We ran r2SCAN+rVV10 on K3Tb3HfS8 [R-3m] and found that its volume is 26.5 Å³ per atom.
We ran DFT (r2SCAN) on YScZn4 [F-43m] and found that its volume is 17.7 Å³ per atom.
We ran r2SCAN+U on copper bismuth oxide (Bi2CuO4) [I4cm, #108] and found that its volume is 15.5 Å³ per atom. Experiment gives Bi2CuO4 (P4/ncc) a volume of 15.04 Å³/atom (diffraction).
When LaFBrI [R3m, #160] is calculated with rVV10, the volume is 29.3 Å³ per atom.
We ran r2SCAN+rVV10 on KPu3Cl8 [Pm-3m, #221] and found that its volume is 27.0 Å³ per atom.
When Lu4N2TeSSe [Cm, #8] is calculated with PET-MAD-S 1.6 (machine-learned potential), the volume is 21.6 Å³ per atom.
When In2Ga2PSbN2 [Pm] is calculated with PET-OMat-S (machine-learned potential), the volume is 19.8 Å³ per atom.
When Ag2CdSnS2Se2 [C2] is calculated with hybrid DFT (HSE06), the volume is 26.4 Å³ per atom.
When CaAl2SnO6 [P-3m1, #164] is calculated with rev-vdW-DF2, the volume is 11.5 Å³ per atom.
We ran TM on B-tantalum pentoxide (+1.5% uniaxial strain along [100]) and found that its volume is 12.1 Å³ per atom. In experiments on unstrained Ta2O5 (Pmmm), the volume is 12.73 Å³/atom (diffraction).
When GaHf4S8 [R-3m, #166] is calculated with DFT (r2SCAN), the volume is 24.4 Å³ per atom.
When Ag3ZnIn2 [P4/mmm] is calculated with DFT (PBEsol), the volume is 18.2 Å³ per atom.
We ran r2SCAN+D3(BJ) on SnTi2Se6 [R-3, #148] and found that its volume is 23.6 Å³ per atom.
When In2ZrCl6 [P-31m] (at 6 GPa) is calculated with rev-vdW-DF2, the volume is 24.8 Å³ per atom.
We ran r2SCAN+rVV10 on FrK4I5 [Immm, #71] and found that its volume is 46.6 Å³ per atom.
We ran DFT (r2SCAN) on V3MnGa2N2 [P6_3/mmc, #194] and found that its volume is 11.7 Å³ per atom.
When In5SbS9 [P31m, #157] is calculated with DFT-LDA, the volume is 22.0 Å³ per atom.
When Rb2EuI4 [Pbam, #55] is calculated with r2SCAN+rVV10, the volume is 46.4 Å³ per atom.
We ran r2SCAN+U on NaLiMn2F6 [R3, #146] and found that its volume is 12.1 Å³ per atom.
When LiTaRuSi [F-43m, #216] is calculated with DFT (r2SCAN), the volume is 13.6 Å³ per atom.
When TaV5 [C2/m, #12] is calculated with DFT (r2SCAN), the volume is 14.1 Å³ per atom.
When Co2Ni4AlGe5 [I4/mmm] is calculated with DFT (r2SCAN), the volume is 12.2 Å³ per atom.
We ran DFT (r2SCAN) on NiCuZn2 [Cmmm, #65] and found that its volume is 12.0 Å³ per atom.
We ran r2SCAN+U+rVV10 on Pb2MnBr6 [C2/m, #12] and found that its volume is 29.8 Å³ per atom.